formula, space group, case, measured, theory, remark, result
rock-salt LiF, -, -, highest zone-centre phonon 305.2 cm⁻¹, DFT (LDA), without LO-TO splitting, highest phonon wavenumber at q = 0 (without LO–TO splitting) 340 cm^-1
GaRbCs₂O₃, C2/m, -, -, hybrid DFT (HSE06), -, computed E_g (direct) 4.16 eV; computed fundamental gap including spin–orbit effects 4.16 eV
Ir₄ScLa₂Ge₃, P-4m2, -, -, DFT (r2SCAN), -, "ħω_p (intraband, unscreened) 3.34 eV; lowest principal unscreened plasma frequency 3.01 eV; first (lowest) plasmon energy 15.22 eV; solar absorptance of an opaque sample 51 %; luminous transmittance of a 10 nm thick film 28 %; width of the hyperbolic frequency range 0.00 eV"
Zr4PdZn3, P4/mmm, -, -, DFT (r2SCAN), -, interband ε_2 at 0.5 eV 45; interband ε_2 at 0.75 eV 41; interband ε_2 at 1 eV 49; interband ε_2 at 1.25 eV 35; interband ε_2 at 1.5 eV 25; interband ε_2 at 2 eV 22
Al₄GaCe₂Si, Amm2, -, -, hybrid DFT (HSE06), -, computed bandgap 0.00 eV
La2TiVO6, P21/c, at 600 K, -, r2SCAN+U, -, lattice thermal conductivity (k_L) 2.6 W/m·K; lattice thermal conductivity without isotope scattering 2.6 W/m·K; polycrystalline lattice thermal conductivity (100 nm grain size) 2.0 W/m·K; lattice thermal diffusivity 0.83 mm²/s; isochoric heat capacity Cv 3.14 MJ/(m³ K); heat-capacity-weighted anharmonic phonon linewidth as a percentage of frequency 5.4
AlNdBa₂O₅, P2₁, -, -, DFT (r2SCAN), without LO-TO splitting, highest phonon wavenumber at q = 0 (without LO–TO splitting) 753 cm^-1
Mg2TeS, R3m, electrons, -, r2SCAN + SOC, -, (PF/τ)_max (300 K) 2.1 ×10¹⁰ W/(m K² s); (PF/τ)_max (600 K) 8.7 ×10¹⁰ W/(m K² s); (PF/τ)_max (900 K) 22 ×10¹⁰ W/(m K² s)
Cu₃AsSe₂S₂, Cmm2, 1/1 superlattice, -, hybrid DFT (HSE06), -, computed bandgap 0.00 eV
Rh₈Sr₃B₆, Fmmm, -, -, DFT (r2SCAN), "metallic, and in good metals electrons carry most of the heat", κ_el at 300 K from the Wiedemann–Franz relation 31 W/m·K; bulk-to-shear modulus ratio 1.87; longitudinal wave speed c_L 6.08 km/s; shear wave velocity 3.39 km/s; average speed of sound 3.78 km/s; Debye temperature 467 K; minimal lattice thermal conductivity (k_min) 1.2 W/m·K
Os₃Zr₂Sb₂, R3m, -, -, DFT (r2SCAN), -, modulus of rigidity 92 GPa; elastic modulus 238 GPa
Zr₃NaO₂N₂, R-3m, -, -, DFT (r2SCAN), -, net spin moment 0.00 μB per atom